{"formula": "Hf5NbRh4", "sg": "P4/mmm", "xc": "DFT (r2SCAN)", "energy above hull [meV/atom]": 43, "cohesive energy [eV/atom]": 6.72, "states at Fermi level [per eV per atom]": 0.72, "unenhanced Sommerfeld coefficient [mJ/(mol K²)]": 17.1, "density [g/cm³]": 13.11, "formation energy with spin-orbit coupling [eV/atom]": -0.728}
{"formula": "FePt2O6", "sg": "P-31m, no. 162", "xc": "DFT (r2SCAN)", "energy above hull [meV/atom]": 101, "cohesive energy [eV/atom]": 4.46, "states at Fermi level [per eV per atom]": 0.43, "unenhanced Sommerfeld coefficient [mJ/(mol K²)]": 9.09, "density [g/cm³]": 9.38, "formation energy with spin-orbit coupling [eV/atom]": -0.816}
{"formula": "Rb4ThO4", "sg": "C2/m", "xc": "DFT (r2SCAN)", "vibrational entropy (50 K) [J/(mol K)]": 47.7, "vibrational entropy (100 K) [J/(mol K)]": 120.6, "vibrational entropy (200 K) [J/(mol K)]": 234.0, "vibrational entropy (298 K) [J/(mol K)]": 313.2, "vibrational entropy (600 K) [J/(mol K)]": 462.6, "vibrational entropy (1000 K) [J/(mol K)]": 575.1}
{"formula": "HfTi2B4", "sg": "Immm", "xc": "PBEsol+DMFT", "electronic heat capacity coefficient γ [mJ/(mol K²)]": 5.313}
{"formula": "TiVPtS6", "sg": "Cm, no. 8", "case": "-3% biaxial strain in the (010) plane", "xc": "PBEsol+DMFT", "electronic heat capacity coefficient γ [mJ/(mol K²)]": 34.182}
{"formula": "SrMg2Ir2", "sg": "I4/mmm, no. 139", "xc": "DFT (r2SCAN)", "energy above hull [meV/atom]": 75, "cohesive energy [eV/atom]": 4.18, "states at Fermi level [per eV per atom]": 0.17, "unenhanced Sommerfeld coefficient [mJ/(mol K²)]": 2.05, "density [g/cm³]": 8.18, "formation energy with spin-orbit coupling [eV/atom]": -0.267}
{"formula": "La2RhGe3", "sg": "P6/mmm, no. 191", "xc": "DFT (r2SCAN)", "energy above hull [meV/atom]": 0.0, "cohesive energy [eV/atom]": 5.13, "states at Fermi level [per eV per atom]": 0.49, "unenhanced Sommerfeld coefficient [mJ/(mol K²)]": 7.02, "density [g/cm³]": 7.24}
{"formula": "Ti5VAl2C4", "sg": "P-3m1, no. 164", "xc": "PBEsol+DMFT", "electronic heat capacity coefficient γ [mJ/(mol K²)]": 10.48}
{"formula": "NiInSn", "sg": "F-43m, no. 216", "xc": "DFT (r2SCAN)", "energy above hull [meV/atom]": 0.0, "cohesive energy [eV/atom]": 3.64, "states at Fermi level [per eV per atom]": 0.34, "unenhanced Sommerfeld coefficient [mJ/(mol K²)]": 2.37, "density [g/cm³]": 8.27, "formation energy with spin-orbit coupling [eV/atom]": -0.198}
{"formula": "CaMgGe2O6", "sg": "C2/c, no. 15", "xc": "DFT (r2SCAN)", "isochoric heat capacity (50 K) [J/(mol K)]": 20, "isochoric heat capacity (100 K) [J/(mol K)]": 70, "isochoric heat capacity (200 K) [J/(mol K)]": 143, "isochoric heat capacity (298 K) [J/(mol K)]": 183, "isochoric heat capacity (600 K) [J/(mol K)]": 227, "isochoric heat capacity (1000 K) [J/(mol K)]": 241}
{"formula": "La3PtAg", "sg": "C2/m, no. 12", "xc": "DFT (r2SCAN)", "energy above hull [meV/atom]": 63, "cohesive energy [eV/atom]": 4.67, "states at Fermi level [per eV per atom]": 0.79, "unenhanced Sommerfeld coefficient [mJ/(mol K²)]": 9.30, "density [g/cm³]": 8.02, "formation energy with spin-orbit coupling [eV/atom]": -0.588}
{"formula": "ordered BaZn2Sn0.5Ge1.5", "sg": "P-4m2, no. 115", "xc": "DFT (r2SCAN)", "energy above hull [meV/atom]": 10, "cohesive energy [eV/atom]": 2.93, "states at Fermi level [per eV per atom]": 0.18, "unenhanced Sommerfeld coefficient [mJ/(mol K²)]": 2.15, "density [g/cm³]": 6.44, "formation energy with spin-orbit coupling [eV/atom]": -0.442}
{"formula": "Rh2CrGe", "sg": "I4/mmm, no. 139", "xc": "DFT (r2SCAN)", "energy above hull [meV/atom]": 0.0, "cohesive energy [eV/atom]": 5.01, "states at Fermi level [per eV per atom]": 0.37, "unenhanced Sommerfeld coefficient [mJ/(mol K²)]": 3.48, "density [g/cm³]": 10.08}
{"formula": "HfSn2GeO8", "sg": "C2/m, no. 12", "xc": "DFT (PBEsol)", "lowest optical phonon at the zone centre (negative if imaginary) [cm⁻¹]": 82.95, "mean electronic relative permittivity": 4.596, "mean linear thermal expansion coefficient at 300 K [10⁻⁶/K]": 3.583, "mean Grüneisen parameter at 300 K": 0.803, "heat capacity at constant pressure at 300 K [J/(mol K)]": 225.2, "entropy at 298.15 K [J/(mol K)]": 217.4}
{"formula": "amorphous Si0.4Al0.31Hf0.29O1.581N0.176", "xc": "r2SCAN+rVV10", "remark": "a learned potential made the glass", "vibrational entropy at 300 K [k_B per atom]": 1.89, "zero-point energy [meV/atom]": 90.0}
{"formula": "FePtNi2B2", "sg": "Fmm2", "xc": "PBEsol+DMFT", "electronic heat capacity coefficient γ [mJ/(mol K²)]": 16.392}
{"formula": "MoNiCu", "sg": "P-6m2, no. 187", "xc": "DFT (r2SCAN)", "energy above hull [meV/atom]": 86, "cohesive energy [eV/atom]": 4.66, "states at Fermi level [per eV per atom]": 0.37, "unenhanced Sommerfeld coefficient [mJ/(mol K²)]": 2.64, "density [g/cm³]": 9.82}
{"formula": "palladium ditelluride (PdTe2)", "sg": "P-3m1, no. 164", "xc": "PBEsol+DMFT", "electronic heat capacity coefficient γ [mJ/(mol K²)]": 3.504, "experiment": "Sommerfeld coefficient = 6 mJ/(mol K²) (from 0.4 to 3 K, from the normal state's heat capacity, on a single crystal)"}
{"formula": "La2CrSbO7", "sg": "Imma, no. 74", "xc": "r2SCAN+U", "isochoric heat capacity (50 K) [J/(mol K)]": 31, "isochoric heat capacity (100 K) [J/(mol K)]": 86, "isochoric heat capacity (200 K) [J/(mol K)]": 172, "isochoric heat capacity (298 K) [J/(mol K)]": 216, "isochoric heat capacity (600 K) [J/(mol K)]": 256, "isochoric heat capacity (1000 K) [J/(mol K)]": 267}
{"formula": "InAl2As3", "sg": "Cc, no. 9", "xc": "r2SCAN+rVV10", "vibrational entropy (50 K) [J/(mol K)]": 21.0, "vibrational entropy (100 K) [J/(mol K)]": 60.6, "vibrational entropy (200 K) [J/(mol K)]": 130.8, "vibrational entropy (298 K) [J/(mol K)]": 182.4, "vibrational entropy (600 K) [J/(mol K)]": 281.4, "vibrational entropy (1000 K) [J/(mol K)]": 356.4}
{"formula": "Au6GaAl2", "sg": "C2/c, no. 15", "xc": "DFT (r2SCAN)", "energy above hull [meV/atom]": 37, "cohesive energy [eV/atom]": 3.63, "states at Fermi level [per eV per atom]": 0.29, "unenhanced Sommerfeld coefficient [mJ/(mol K²)]": 6.21, "density [g/cm³]": 13.77, "formation energy with spin-orbit coupling [eV/atom]": -0.246}
{"formula": "ordered Co2Si0.5Ge0.5", "sg": "Imma, no. 74", "xc": "PBEsol+DMFT", "electronic heat capacity coefficient γ [mJ/(mol K²)]": 21.579}
{"formula": "Ca3MgPt3", "sg": "Cmcm", "xc": "DFT (r2SCAN)", "energy above hull [meV/atom]": 0.0, "cohesive energy [eV/atom]": 4.52, "states at Fermi level [per eV per atom]": 0.35, "unenhanced Sommerfeld coefficient [mJ/(mol K²)]": 5.81, "density [g/cm³]": 7.72, "formation energy with spin-orbit coupling [eV/atom]": -0.914}
{"formula": "Cs3ThU3Se8", "sg": "R-3m, no. 166", "xc": "r2SCAN+rVV10", "energy above hull [meV/atom]": 16, "cohesive energy [eV/atom]": 4.92, "states at Fermi level [per eV per atom]": 0.04, "unenhanced Sommerfeld coefficient [mJ/(mol K²)]": 1.5, "density [g/cm³]": 6.09, "formation energy with spin-orbit coupling [eV/atom]": -1.680}